Calculated properties

Task: estimate the r2SCAN meta-GGA result for Fe₂Co₂Ni₂GaAl [P-4m2].
Answer: R at λ = 450 nm 60 %, R at λ = 550 nm 47 %, R at λ = 633 nm 54 % and R at λ = 650 nm 57 %

Q: What does r2SCAN+rVV10 give for Cs₃In₂I₇ [I4/mmm]?
A: The visible light transmittance of a 10 nm film is 89 %, the spectral width of the hyperbolic regime is 0.51 eV and the mean imaginary part of the interband dielectric function from 800 to 2500 nm is 0.77.

Task: estimate the r2SCAN+U result for Co₂O(AsO₄) [Pnnm].
Answer: average Bader volume of Co 9.3 Å^3, average Bader volume of As 7.7 Å^3 and average Bader volume of O 14.2 Å^3

Q: What does r2SCAN meta-GGA give for La₄In₂S [C2/m]?
A: The cell volume per atom is 32.4 Å3/atom.

Q: What does r2SCAN with spin–orbit coupling give for hole carriers in MgAgAs-type HoAuSn (remark: The undoped crystal's own electrons and holes change the coefficient by 10 μV/K or more up to 10²⁰ per cm³ at 300 K, up to 10²⁰ at 600 K and up to 10²⁰ at 900 K, and the second set's often at heavier doping and lower temperature too. Those values, of which some even have their sign reversed, hang on the overlap, and on giving electrons and holes the same relaxation time. r2SCAN can close a real gap. In the DFT code and without spin-orbit coupling, HSE06 gives these bands a gap of 0.21 eV)?
A: The thermoelectric power at 900 K and a carrier density of 1e+18 cm⁻³ is -44 μV K⁻¹, the thermoelectric power at 900 K and a carrier density of 1e+19 cm⁻³ is -38 μV K⁻¹, the thermoelectric power at 900 K and a carrier density of 1e+20 cm⁻³ is 15 μV K⁻¹ and the thermoelectric power at 900 K and a carrier density of 1e+21 cm⁻³ is 70 μV K⁻¹.

Task: estimate the r2SCAN meta-GGA result for Mg₄Pt₃Ag [R-3m].
Answer: G-modulus 24.8 GPa, modulus of elasticity in tension 69.4 GPa, Poisson's ratio (μ) 0.40, theoretical density 10.2 g/cm3, bulk modulus 114 GPa and Ranganathan–Ostoja-Starzewski anisotropy index 38

Q: What does r2SCAN+SOC give for the (010) surface plane of Cu₂GeTe₃ [Imm2] (18.8 Å film) (remark: doubtful: it includes the strain energy of another functional's geometry)?
A: The surface energy σ is 0.33 J/m2.

Q: What does r2SCAN with HSE06 band edges give for a Be-on-Si antisite in BeSiAsP [I2₁2₁2₁] (in the growth that favours it most) (remark: further charges may be stable)?
A: The E_form at the VBM (q = -1) is 1.78 eV and the E_form at the VBM (q = -2) is 2.42 eV.

Task: estimate the r2SCAN+rVV10 result for Ti₆AlSn [P-3m1] (remark: doubtful: it includes the strain energy of another functional's geometry).
Answer: ΔH_f -0.32 eV/atom

Task: estimate the r2SCAN meta-GGA result for YRh₃Sn₂ [P6mm].
Answer: average Bader volume of Y 17.1 Å^3, average Bader volume of Rh 20.3 Å^3 and average Bader volume of Sn 19.9 Å^3

Experimentally, As2Se3 (P21/c) at ambient pressure has a volume of 25.93 Å³/atom (diffraction).
Q: What does r2SCAN+D3(BJ) give for As2Se3 [P-3m1] (at 4 GPa)?
A: The cell volume per atom is 21.5 Å3/atom.

Q: What does r2SCAN meta-GGA give for Sr2PdAlO6 [R-3m]?
A: The m(Pd) is 0.23 Bohr magnetons.

Q: What does r2SCAN+rVV10 give for amorphous Ge13Se53S26Te8 (remark: a learned potential made the glass)?
A: The density (d) is 3.812 g/cm3, the modulus of elasticity in tension is 11.609 GPa, the average CN is 2.273, the average bond length d_avg is 2.336 Å and the per-atom formation energy is -0.032 eV/atom.

Task: estimate the r2SCAN with spin–orbit coupling result for Sr3In4Pb [Cmcm] (remark: The undoped crystal's own electrons and holes change the coefficient by 10 μV/K or more up to 10²⁰ per cm³ at 300 K, up to 10²¹ at 600 K and up to 10²¹ at 900 K, and the second set's often at heavier doping and lower temperature too. Those values hang on the overlap, and on giving electrons and holes the same relaxation time. r2SCAN can close a real gap. HSE06 gives these bands no gap).
Answer: Seebeck coefficient S_a of the undoped material at 300 K 9 μV K⁻¹, Seebeck coefficient S_a of the undoped material at 600 K 14 μV K⁻¹, Seebeck coefficient S_a of the undoped material at 900 K 14 μV K⁻¹, intrinsic S_bb(300 K) 2 μV K⁻¹, intrinsic S_bb(600 K) 2 μV K⁻¹ and intrinsic S_bb(900 K) 1 μV K⁻¹

Q: What does r2SCAN meta-GGA give for the (10-10) surface plane of TmPtP [P-6m2] (P-terminated, with Pt beneath)?
A: The work function is 5.34 eV.

Q: What does r2SCAN meta-GGA give for Ni₂Al [Pnma]?
A: The maximum ρλ over the transport axes is 24.8 ×10⁻¹⁶ Ω m².

Q: What does r2SCAN+U give for the (010) surface of Ba4FeRuO8 [Cmmm] (ending in Ba2O2 over FeRuO4, from the bulk band edges)?
A: The surface electron affinity χ is 1.85 eV.

Q: What does r2SCAN+U give for Zn₂CoTa₂O₈ [C2/c]?
A: The stiffness coefficient c44 is 72.6 GPa, the stiffness coefficient c55 is 48.6 GPa, the stiffness coefficient c66 is 31.3 GPa, the stiffness coefficient c15 is -3.2 GPa, the stiffness coefficient c25 is -0.3 GPa and the stiffness coefficient c35 is -0.6 GPa.

Task: estimate the HSE06 hybrid DFT result for H in an interstitial position in Ti₃O₃N₂ [Cm].
Answer: (+1/0) defect level above the top of the valence band 2.84 eV and (+1/0) defect level below the bottom of the conduction band 0.13 eV

Q: What does r2SCAN meta-GGA give for KUNbO₆ [Pnma]?
A: The Nb quadrupolar coupling constant C_Q (absolute value) is 21.6 MHz and the frequency of the uppermost Nb NQR line is 3.46 MHz.

Task: estimate the r2SCAN meta-GGA result for MgZnPtO4 [Imma].
Answer: phonon contribution to the Helmholtz free energy (T = 50 K) 72 meV per atom, phonon contribution to the Helmholtz free energy (T = 100 K) 71 meV per atom, phonon contribution to the Helmholtz free energy (T = 200 K) 63 meV per atom, phonon contribution to the Helmholtz free energy (T = 298 K) 49 meV per atom, phonon contribution to the Helmholtz free energy (T = 600 K) -29 meV per atom and phonon contribution to the Helmholtz free energy (T = 1000 K) -187 meV per atom

Q: What does r2SCAN+rVV10 give for C₁₄H₁₆O₃ [P2₁/m] (remark: elastically unstable)?
A: The stiffness coefficient c46 is -2.0 GPa.

Q: What does DFT (PBEsol) give for IrCoZnGa [F-43m]?
A: The ΔH_f is -0.27 eV/atom.

Q: What does r2SCAN+rVV10 give for InPF₆ [R-3]?
A: The cell volume per atom is 13.8 Å3/atom.

Task: estimate the strained cells' stresses (r2SCAN+rVV10) result for Zn₄SeS₃ [R3m].
Answer: longitudinal elastic constant supplied to AMSET 123 GPa

Q: What does r2SCAN+SOC give for ZrTaSi [I4/mmm]?
A: The DOS near E_F (about ±0.2 eV) is 0.475 states/eV per atom.

Task: estimate the DFT (PBEsol) result for a sheet of HfSSe (on the lattice of TaSSe).
Answer: ionization potential 5.82 eV

Task: estimate the r2SCAN with spin–orbit coupling result for LaGaOSe₂ [Pca2₁].
Answer: undoped electrical conductivity over relaxation time at 900 K 2.2e-05 ×10¹⁸ per Ω m s

Task: estimate the HSE06 with spin–orbit coupling result for electrons in the conduction band of In₂GeSe₄ [C2/m].
Answer: highest power factor normalised by the relaxation time at 300 K 11 ×10¹⁰ W/(m K² s), highest power factor normalised by the relaxation time at 600 K 30 ×10¹⁰ W/(m K² s) and highest power factor normalised by the relaxation time at 900 K 51 ×10¹⁰ W/(m K² s)

Q: What does G0W0@HSE06 give for hexagonal YAlO₃ (on the r2SCAN structure)?
A: The calculated VBM–CBM gap is 6.56 eV.

Q: What does r2SCAN meta-GGA give for Na₂SrThO₄ [P2/m]?
A: The ΔH_f is -2.82 eV/atom.

Task: estimate the r2SCAN meta-GGA result for NiIr₄In₅ [P4/mmm].
Answer: interband contribution to ε_2 at 3 eV 11 and interband contribution to ε_2 at 5 eV 8.9